Computed values

## Ba2Cu5Si2 (Cmcm)
r2SCAN results
net magnetization: 0.00 μB per atom

## CaRu2GeAs (I4mm), 99Ru Mössbauer spectrum
r2SCAN results
Ru isomer shift δ (vs. Ru metal): -0.54 mm/s
eQV_zz(Ru): 0.29 mm/s
ruthenium electric field gradient (V_zz): 3.72 ×10²¹ V/m²
(V_xx − V_yy)/V_zz at the Ru site: 0.22

## magnesium zirconate (MgZrO3) (R3c), absolute temperature 600 K
r2SCAN results
phonon frequency below which 50% of the heat is carried: 80 cm-1
phonon frequency below which 90% of the heat is carried: 192 cm-1

## sudovikovite (platinum diselenide)
r²SCAN+rVV10 results
volume: 21.2 Å³ per atom
experiment: volume 20.18 Å³/atom (diffraction)

## Mg2Sn2P3Sb (C2)
r2SCAN results
volume: 27.1 Å³ per atom

## ordered Sr0.75Ca0.25Se (Cmmm), conduction-band electrons
r²SCAN with spin–orbit coupling results
Seebeck coefficient at 600 K and a carrier concentration of 1e+18 cm⁻³: -583 uV/K
Seebeck coefficient at 600 K and a carrier concentration of 1e+19 cm⁻³: -386 uV/K
Seebeck coefficient at 600 K and a carrier concentration of 1e+20 cm⁻³: -197 uV/K
Seebeck coefficient at 600 K and a carrier concentration of 1e+21 cm⁻³: -61 uV/K

## MgCN2 (Pnma), at 3 GPa
PET-OMat-S (machine-learned potential) results
volume: 10.5 Å³ per atom

## Ag4Cu3Al (R3m), (11-20) face, slab thickness = 4.2 Å
HSE06 results
remark: doubtful: it includes the strain energy of another functional's geometry
E_surf: 1.07 J/m²

## ScAgAu2Ga2 (P-3m1)
r2SCAN results
single-crystal elastic constant C11: 192 GPa
single-crystal elastic constant C12: 110 GPa
single-crystal elastic constant C13: 71.3 GPa
single-crystal elastic constant C33: 112 GPa
single-crystal elastic constant C44: 23.2 GPa
single-crystal elastic constant C14: 5.8 GPa

## C14H10N4O4 (P-1), at 0.5 GPa
r²SCAN+D3(BJ) results
computed energy band gap: 2.83 eV

## ordered Ba0.5Ca0.5Mg3 (Amm2)
r2SCAN results
volume: 30.0 Å³ per atom

## C17H14Cl2O3 (P-1)
r²SCAN with spin–orbit coupling results
valence-band spin splitting: 0.00 meV
valence-band linear Rashba/Dresselhaus spin-splitting coefficient: 0.00 eV Å
conduction-electron spin splitting: 0.00 meV
linear spin-splitting coefficient of the conduction band: 0.00 eV Å

## Sr2Zn2As3 (C2/m)
HSE06 with spin–orbit coupling results
undoped conductivity σ divided by scattering time τ at 600 K: 0.013 ×10¹⁸ per Ω m s
undoped conductivity σ divided by scattering time τ at 900 K: 0.17 ×10¹⁸ per Ω m s

## Ba2Sr (I4/mmm)
r2SCAN results
ε_2^inter(0.5 eV): 37
ε_2^inter(0.75 eV): 27
ε_2^inter(1 eV): 21
ε_2^inter(1.25 eV): 15
ε_2^inter(1.5 eV): 11
ε_2^inter(2 eV): 6.7

## Mg5Pd2Sn2 (Cmce)
r2SCAN results
ε_2^inter(0.5 eV): 102
ε_2^inter(0.75 eV): 76
ε_2^inter(1 eV): 51
ε_2^inter(1.25 eV): 34
ε_2^inter(1.5 eV): 27
ε_2^inter(2 eV): 15

## Er10Ru10C19 (Cm)
r2SCAN results
volume: 12.5 Å³ per atom

## Sc2AlMoO6 (R3)
r²SCAN+U results
m_e*: 4.20 m_0

## BaEuF5 (C2/c)
r2SCAN results
density of states effective mass for electrons: 31 m_0
CB effective density of states at 300 K: 4.4e+21 cm⁻³
energy of the next same-spin conduction band above the lowest conduction band: 3.74 eV
density of states effective mass of holes: 41 m_0
effective valence band density of states (300 K): 6.7e+21 cm⁻³
energy separation to the next valence band of the same spin: 0.02 eV

## PtMo2O8 (Pnnm)
HSEsol results
computed energy band gap: 3.55 eV

## glassy In2O3, point defect Pt_In
HSE06 results
remark: this method missed its lab check; a learned potential made the glass; only 2 of 6 sites gave a value
spread (1σ) across sites of the vertical defect level above E_v for charge -2 to -1: 0.13 eV
spread (1σ) across sites of the vertical defect level above E_v for charge -3 to -2: 0.21 eV

## glassy Zr-Ti-La-O (cation ratio Zr:Ti:La = 50:30:20)
r²SCAN+rVV10 results
remark: a learned potential made the glass; this method failed its lab check; its conductivities tend to be low
600 K thermal conductivity by the Allen-Feldman (AF) method: 1.12 W/m-K

## LaSiP3 (P21/c), lanthanum vacancy diffusion, ion charge: 3, path: the easiest
r²SCAN on a learned potential's paths results
diffusion barrier: 1.55 eV

## Ag (111)/monolayer MoSe2
r²SCAN+rVV10 with HSE06 band edges results
remark: this method failed a lab check: a barrier's change between two contacts, against spectra
E_c − E_F at the interface: 0.438 eV
E_F − E_v at the interface: 1.367 eV

## Sc4TaCo5 (P4/mmm)
r2SCAN results
Sc 3d partial density of states at the Fermi level per eV per Sc atom: 0.31
Ta 5d partial density of states at the Fermi level per eV per Ta atom: 0.60
Co 3d partial density of states at the Fermi level per eV per Co atom: 0.18

## ScGaAl2N4 (P-42m)
WC results
ΔH_f: -1.21 eV per atom

## Ba2RhAg (P21/m)
r2SCAN results
Ba 5p orbital occupancy per atom: 6.0
band center ε_5p − E_F of occupied Ba states: -13.75 eV
Rh 4d orbital occupancy per atom: 9.0
band center ε_4d − E_F of occupied Rh states: -1.23 eV
Ag 4d orbital occupancy per atom: 9.9
band center ε_4d − E_F of occupied Ag states: -4.82 eV

## Rb2CdGeCl6 (Fm-3m)
r²SCAN+rVV10 results
first-neighbor distance r(Cd–Cl): 2.59 Å
first-neighbor distance r(Ge–Cl): 2.60 Å
first-neighbor distance r(Rb–Cl): 3.67 Å

## Zn2Ta2O7 (C2/m), conduction-band electrons
r²SCAN with spin–orbit coupling results
Seebeck coefficient at 300 K and a carrier concentration of 1e+18 cm⁻³: -545 uV/K
Seebeck coefficient at 300 K and a carrier concentration of 1e+19 cm⁻³: -348 uV/K
Seebeck coefficient at 300 K and a carrier concentration of 1e+20 cm⁻³: -164 uV/K
Seebeck coefficient at 300 K and a carrier concentration of 1e+21 cm⁻³: -46 uV/K

## hexagonal ZnIn2S4 (P-3m1), at 300 K
r²SCAN+rVV10 results
κ_ph ∥ a: 5.6 W/m-K
lattice thermal conductivity along the b axis: 5.6 W/m-K
LTC along the c-axis: 0.81 W/m-K

## Ta5B6 (Cmmm), (131) face, outermost layer B, subsurface TaB
r2SCAN results
scalar surface stress ½ Tr f (positive if tensile): 4.5 N/m

## K3SmGa3B12S12I (P6322)
HSE06 results
remark: 4f levels left out
computed energy band gap: 3.45 eV
experiment: optical gap 2.35 eV (diffuse reflectance)

## AgHfF5 (Immm), (001) face, outermost layer F, subsurface AgHfF3, from the bulk band edges
HSE06 results
surface ionization potential: 8.45 eV